The electron affinity of fluorine is 3.40 eV.

Rubidium's electron affinity is 0.49 eV.